Calculated properties

compound  symmetry  case  experimental value  functional  remark  result
LaO6SbSn  P312  -  -  r²SCAN  -  lattice thermal conductivity in its best direction at 300 K by the Boltzmann equation in r2SCAN 9.41 W/(m K)
1T-SnSe2  P-3m1  temperature: 300  thermal conductivity 6.9 W/(m K) (single crystal, in the basal plane, 300 K, laser flash)  r2SCAN+rVV10  -  lattice thermal conductivity in its best direction at 300 K by the Boltzmann equation in r2SCAN 9.73 W/(m K); mean lattice thermal conductivity with one isotope of each element at 300 K by the Boltzmann equation in r2SCAN 7.12 W/(m K); share of the heat-carrying phonons' scattering that is by four-phonon collisions at 300 K by the Boltzmann equation in r2SCAN 4.9 %; free path beyond which half of the heat is carried at 300 K by the Boltzmann equation in r2SCAN 31.7 nm; lattice thermal conductivity along a at 300 K by the Boltzmann equation in r2SCAN 9.73 W/(m K); lattice thermal conductivity along b at 300 K by the Boltzmann equation in r2SCAN 9.73 W/(m K)
As4CsIn  C2  temperature: 300  -  r2SCAN+rVV10  -  lattice thermal conductivity in its best direction at 300 K by the Boltzmann equation in r2SCAN 2.09 W/(m K); mean lattice thermal conductivity with one isotope of each element at 300 K by the Boltzmann equation in r2SCAN 1.36 W/(m K); share of the heat-carrying phonons' scattering that is by four-phonon collisions at 300 K by the Boltzmann equation in r2SCAN 13.2 %; free path beyond which half of the heat is carried at 300 K by the Boltzmann equation in r2SCAN 12.7 nm; lattice thermal conductivity along a at 300 K by the Boltzmann equation in r2SCAN 2.08 W/(m K); lattice thermal conductivity along b at 300 K by the Boltzmann equation in r2SCAN 1.44 W/(m K)
CuInO8W2  C2/c  -  -  r²SCAN  -  lattice thermal conductivity in its best direction at 300 K by the Boltzmann equation in r2SCAN 4.95 W/(m K)
CaMg3N4Si  I41/a  -  -  r²SCAN  -  lattice thermal conductivity in its best direction at 300 K by the Boltzmann equation in r2SCAN 4.94 W/(m K)
LiZn2GaO4  I-42m  temperature: 300  -  r²SCAN  -  lattice thermal conductivity in its best direction at 300 K by the Boltzmann equation in r2SCAN 28.55 W/(m K); mean lattice thermal conductivity with one isotope of each element at 300 K by the Boltzmann equation in r2SCAN 25.88 W/(m K); share of the heat-carrying phonons' scattering that is by four-phonon collisions at 300 K by the Boltzmann equation in r2SCAN 6.8 %; free path beyond which half of the heat is carried at 300 K by the Boltzmann equation in r2SCAN 103.6 nm; lattice thermal conductivity along a at 300 K by the Boltzmann equation in r2SCAN 22.31 W/(m K); lattice thermal conductivity along b at 300 K by the Boltzmann equation in r2SCAN 22.31 W/(m K)
InPSe2Zn2  Imm2  temperature: 300  -  r2SCAN+rVV10  -  lattice thermal conductivity in its best direction at 300 K by the Boltzmann equation in r2SCAN 14.55 W/(m K); mean lattice thermal conductivity with one isotope of each element at 300 K by the Boltzmann equation in r2SCAN 12.49 W/(m K); share of the heat-carrying phonons' scattering that is by four-phonon collisions at 300 K by the Boltzmann equation in r2SCAN 15.0 %; free path beyond which half of the heat is carried at 300 K by the Boltzmann equation in r2SCAN 132.5 nm; lattice thermal conductivity along a at 300 K by the Boltzmann equation in r2SCAN 14.55 W/(m K); lattice thermal conductivity along b at 300 K by the Boltzmann equation in r2SCAN 13.20 W/(m K)
Y2CuSe  R-3m  temperature: 300  -  r2SCAN+rVV10  without scattering by electrons or spins; metallic, and in good metals electrons carry most of the heat; the lattice part leaves out scattering by electrons, so may be too high  lattice thermal conductivity in its best direction at 300 K by the Boltzmann equation in r2SCAN 6.24 W/(m K); mean lattice thermal conductivity with one isotope of each element at 300 K by the Boltzmann equation in r2SCAN 5.52 W/(m K); lattice thermal conductivity along a at 300 K by the Boltzmann equation in r2SCAN 5.11 W/(m K); lattice thermal conductivity along b at 300 K by the Boltzmann equation in r2SCAN 5.11 W/(m K); lattice thermal conductivity along c at 300 K by the Boltzmann equation in r2SCAN 6.24 W/(m K)